hexagonal B2Cl3I3 (space group P-6, no. 174) (P = 1 GPa) was studied in G0W0+BSE, where its E_b^exc of the direct-exciton ground state equals 1.798 eV, its optical gap (lowest bright exciton) equals 3.996 eV and its n at 589 nm including e–h interaction equals 1.889.
Within HSE06+BSE, orthorhombic Ba2CaF6 (space group Immm, no. 71) (at the lattice parameters of Ba2PbF6) is found to have an E_b^exc of the direct-exciton ground state of 1.216 eV, an optical gap (lowest bright exciton) of 7.187 eV and a n at 589 nm including e–h interaction of 1.540.
tetragonal Li2AgPS4 (space group I-42m, no. 121) was studied in HSE06+BSE, where its E_b^exc of the direct-exciton ground state equals 0.676 eV, its optical gap (lowest bright exciton) equals 3.336 eV and its n at 589 nm including e–h interaction equals 2.447.
CaTiP2O8 (space group C2/m) was studied in HSE06+BSE, where its E_b^exc of the direct-exciton ground state equals 1.167 eV, its optical gap (lowest bright exciton) equals 3.288 eV, its reflectivity at 589 nm equals 9.929 % and its index of refraction n for 589 nm light equals 1.920.
Within HSE06+BSE, rhombohedral CsAgF2 (space group R-3m, no. 166) is found to have an E_b^exc of the direct-exciton ground state of 3.040 eV and an optical gap (lowest bright exciton) of 3.442 eV.
Within HSE06+BSE, Ba2LaNbO6 (space group R-3) (remark: doubtful) is found to have an E_b^exc of the direct-exciton ground state of 0.689 eV, an optical gap (lowest bright exciton) of 4.283 eV and a n at 589 nm including e–h interaction of 2.235.
rhombohedral SbAlF6 (space group R-3, no. 148) was studied in G0W0+BSE, where its E_b^exc of the direct-exciton ground state equals 1.242 eV, its optical gap (lowest bright exciton) equals 6.819 eV and its n at 589 nm including e–h interaction equals 1.568.
orthorhombic Li8TiSnO8 (space group Amm2, no. 38) was studied in G0W0+BSE, where its E_b^exc of the direct-exciton ground state equals 1.512 eV, its optical gap (lowest bright exciton) equals 4.765 eV and its n at 589 nm including e–h interaction equals 1.775.
TlGeGaF6 (space group P3) was studied in HSE06+BSE, where its E_b^exc of the direct-exciton ground state equals 1.163 eV, its optical gap (lowest bright exciton) equals 4.579 eV and its n at 589 nm including e–h interaction equals 1.825.
scheelite-type barium tungstate (space group I41/a, no. 88) ([110]–[001] shear strain: +1.2%) was studied in HSE06+BSE, where its E_b^exc of the direct-exciton ground state equals 2.078 eV, its optical gap (lowest bright exciton) equals 4.723 eV and its n at 589 nm including e–h interaction equals 1.915. In the lab, unstrained BaWO4 (I41/a) shows a refractive index of 1.84.